Calculated properties

Calculations on TiMoGe (space group Pmmn) with r²SCAN yield a volume of 15.9 Å³/atom.
With vdW-DF3-opt1, we obtain for tetragonal ordered Sc0.5Al0.5N (space group P4/mmm) a volume of 10.0 Å³/atom.
Calculations on monoclinic Sb1 Sc4 Te4 (space group C2/m) (-2% uniaxial strain along [001]) with HISS yield a volume of 27.4 Å³/atom.
With r²SCAN, we obtain for orthorhombic Hf1 K1 S4 Y1 (space group Cmcm) a volume of 26.5 Å³/atom.
With AM05, we obtain for trigonal ordered In0.5Al0.5P0.5Sb0.5 (space group P3m1) a volume of 27.4 Å³/atom.
With r²SCAN, we obtain for rhombohedral H2 Po1 Zr1 (space group R3m) a volume of 15.1 Å³/atom.
With SevenNet-l3i5 (machine-learned potential), we obtain for CsVS2 (space group C2/c) a volume of 32.1 Å³/atom.
Calculations on Ga6N2P2BiSb (space group P1) with PET-OMat-S (machine-learned potential) yield a volume of 20.0 Å³/atom.
Calculations on Lu2Sc7N9 (space group R-3) with HSE06 yield a volume of 11.8 Å³/atom.
Calculations on tetragonal Ca1 Li1 Mg1 Pd13 Si2 (space group P4mm) with r²SCAN yield a volume of 15.5 Å³/atom.
With r2SCAN+rVV10, we obtain for ammineite (Cu(NH3)2Cl2) a volume of 10.5 Å³/atom. When it is measured, the volume is 10.67 Å³/atom (diffraction).
Calculations on LiNbO3-type lithium metatantalate (-1% uniaxial strain along [1-100]) with PET-OMAD-S (machine-learned potential) yield a volume of 10.4 Å³/atom. When unstrained LiTaO3 (R3c) is measured, the volume is 10.56 Å³/atom (diffraction).